Formula & Symmetry & Case & Method & Remark & Enthalpy of formation [eV/atom] & measured \\
\hline
RbLiLa2S4 & Cmcm & - & r2SCAN+rVV10 & - & -2.2 & - \\
K4PtP2S8 & P-1, #2 & - & r2SCAN & - & -1.0 & - \\
Pd5AuAl3 & P63/mcm & - & r2SCAN & - & -0.7 & - \\
Hf2Zr4B3C & C2 & - & r2SCAN+SOC & - & -0.6 & - \\
Fe2Pt2NiAuCu2 & P-4m2 & 2 + 2 superlattice & PBEsol & - & -0.1 & - \\
MgV6O5F19 & P1, #1 & - & r2SCAN+U+rVV10 & - & -2.9 & - \\
Sn2Si3C4Ge & P3m1, #156 & - & PET-MAD-S 1.6 (machine-learned potential) & - & 0.4 & - \\
ZrRhCu4 & F-43m, #216 & - & r2SCAN & - & -0.3 & - \\
RbGeSbO5 & Pna21, #33 & - & r2SCAN & - & -1.8 & - \\
hexagonal Laves phase ZrAl2 & - & - & r2SCAN & - & -0.6 & formation enthalpy -168.9 kJ/mol (C14 Laves, MgZn2 type (hP12), 298 K, solution calorimetry in liquid Al) \\
ZnPTeO5F & P21, #4 & - & r2SCAN+D4 & - & -1.9 & - \\
LiTlBe2Cl6 & C2/c, #15 & - & r2SCAN+rVV10 & - & -1.7 & - \\
Cs2Rb2CdP2 & R-3m, #166 & - & r2SCAN+rVV10 & - & -0.5 & - \\
BaCu2Ge2 & I4/mmm, #139 & - & r2SCAN & - & -0.3 & - \\
Tl3U3ZrS8 & R-3m & - & r2SCAN+rVV10 & - & -1.4 & - \\
Ra2LaSbO6 & Fm-3m, #225 & - & r2SCAN & - & -2.8 & - \\
Cd2Ge2Sb3P & C2, #5 & - & r2SCAN & - & 0.0 & - \\
La2RuZn16 & R3m & - & r2SCAN & - & -0.3 & - \\
C12H12Cl3FN4O3S & P1 & - & r2SCAN+rVV10 & - & -0.3 & - \\
CaSmPd2As2 & P-3m1 & - & PET-OMat-S (machine-learned potential) & - & -1.1 & - \\
Hf4N3 & I4/mmm, #139 & - & r2SCAN & - & -1.6 & - \\
CaNiAg & Imma & - & r2SCAN+rVV10 & - & -0.1 & - \\
MnFe2Co3 & P4/mmm, #123 & - & MACE-MPA-0 (machine-learned potential) & - & 0.0 & - \\
Sr2PdAu5Ga2 & P4mm, #99 & - & MACE-MPA-0 (machine-learned potential) & - & -0.6 & - \\
TlGa3(BO3)4 & P2/c, #13 & - & r2SCAN+rVV10 & - & -2.2 & - \\
WPt3In2 & P4/mmm & - & LAK & doubtful: it includes the strain energy of another functional's geometry & -0.3 & - \\
Ce3Rh3Si2 & Pnma & - & r2SCAN & - & -1.0 & - \\
Zn3MoO6 & R3, #146 & - & r2SCAN & - & -1.7 & - \\
HfTiV2Ge2 & I4mm, #107 & - & r2SCAN & - & -0.6 & - \\
RhZn5 & Immm, #71 & - & r2SCAN & - & -0.3 & - \\
Sr4Zn & I4/mmm & - & r2SCAN & - & -0.1 & - \\
SrPdF5 & Immm, #71 & - & LDA & doubtful: it includes the strain energy of another functional's geometry & -2.7 & - \\